First-principles data

At the r2SCAN level, Ba2O5Sc2 [Pbam, no. 55] shows a high-frequency dielectric constant ε_∞ (r2SCAN) of 4.10. At the r2SCAN level, Au3Ga2Rb [Pnma, no. 62] shows a C44 of 23.6 GPa, a C55 of 20.9 GPa and a C66 of 26.8 GPa. According to r2SCAN, Ni4Si [I4/m, no. 87] has an E_f of -0.29 eV per atom. At the HSE06 level, LuN2OTa [Pmc21, no. 26] (remark: doubtful: it includes the strain energy of another functional's geometry) shows an E_f of -1.98 eV per atom. According to r2SCAN, B4Co2LaRu2Y [C222, no. 21] has a wavenumber of the lowest-lying optical phonon at the Brillouin zone centre (negative if imaginary) of 108.7 1/cm. At the TM level, wurtzite boron monophosphide shows an average volume per atom of 11.5 Å³ per atom. In the lab, BP (F-43m) shows a volume of 11.68 Å³/atom (diffraction). At the HSE06+D3(BJ) level, CdI2-type silicon(IV) sulfide [P-3m1, no. 164] shows an average volume per atom of 17.2 Å³ per atom. As measured, SiS2 (I-42d) has a volume of 21.34 Å³/atom (diffraction). According to r²SCAN+rVV10, amorphous Zn69W17Ga14 oxide (remark: a learned potential made the glass) has a harmonic heat capacity at 500 K of 0.497 J g⁻¹ K⁻¹ and a harmonic heat capacity at 600 K of 0.513 J g⁻¹ K⁻¹. At the r²SCAN+rVV10 level, Se2SrZn [P-4m2, no. 115] shows a mass per unit volume of 4.23 g/cm³, an energy above the convex hull of competing phases of 327 meV per atom and a cohesive energy (E_coh) of 3.54 eV per atom. At the r2SCAN level, O6PoRb2Tl2 [C2/m, no. 12] shows an average volume per atom of 18.6 Å³ per atom. At the r2SCAN level, Sr2SeTe [P4/nmm] shows a wavenumber of the lowest-lying optical phonon at the Brillouin zone centre (negative if imaginary) of -43.88 1/cm, a relative permittivity ε_r (electronic contribution, averaged over directions) of 4.905, a long-wavelength refractive index n_∞ averaged over polarisation directions of 2.215 and a birefringence Δn (n_e − n_o) of -0.011. According to r²SCAN+SOC, valence-band holes in chalcopyrite In0.5Ga0.5P [I-42d, no. 122] has a thermoelectric power at 600 K and a carrier density of 1e+18 cm⁻³ of 626 μV K⁻¹, a thermoelectric power at 600 K and a carrier density of 1e+19 cm⁻³ of 428 μV K⁻¹, a thermoelectric power at 600 K and a carrier density of 1e+20 cm⁻³ of 240 μV K⁻¹ and a thermoelectric power at 600 K and a carrier density of 1e+21 cm⁻³ of 87 μV K⁻¹. According to r²SCAN+rVV10, amorphous Al0.4Hf0.38La0.22Ox (remark: a learned potential made the glass) has a harmonic heat capacity at 500 K of 0.434 J g⁻¹ K⁻¹ and a harmonic heat capacity at 600 K of 0.450 J g⁻¹ K⁻¹. At the r2SCAN level, CTaZr [C2/m, no. 12] shows a PDOS(E_F) of zirconium 4d orbitals per eV per atom of Zr of 0.60, a PDOS(E_F) of tantalum 5d orbitals per eV per atom of Ta of 0.81 and a PDOS(E_F) of carbon 2p orbitals per eV per atom of C of 0.12. At the r2SCAN level, MnPd12Zr3 [P4/mmm, no. 123] shows an average volume of zirconium atoms by Bader partitioning of 12.4 Å3, an average volume of manganese atoms by Bader partitioning of 11.4 Å3 and an average volume of palladium atoms by Bader partitioning of 16.9 Å3. At the HSE06 level, CeF5Li [I41/a, no. 88] shows a calculated band-gap energy of 4.51 eV.